DFT results

| Formula | Space group | Theory | Result | measured |
|---|---|---|---|---|
| La2Mn2Se5 | #46 | r2SCAN | Néel temperature TN 195 K; mean-field ordering temperature 297 K; Curie-Weiss temperature θCW -306 K; energy span of the magnon dispersion 38 meV; maximum magnon velocity 12 km/s | - |
| Li3Sr2MoO6 | #12 | r²SCAN+U | Néel temperature TN 3.8 K; mean-field ordering temperature 11 K; Curie-Weiss temperature θCW -9.8 K | - |
| double perovskite Ba2CoWO6 | - | r²SCAN+U | Néel temperature TN 21 K; mean-field ordering temperature 28 K; Curie-Weiss temperature θCW -28 K; energy span of the magnon dispersion 4.9 meV | Néel temperature 14 K (from the magnetic susceptibility, on a single crystal) |
| Ba2CrHfO6 | I4/mmm | r²SCAN+U | Néel temperature TN 36 K; mean-field ordering temperature 49 K; Curie-Weiss temperature θCW -52 K; energy span of the magnon dispersion 15 meV; maximum magnon velocity 7.6 km/s; magnon velocity (minimum) 5.3 km/s | - |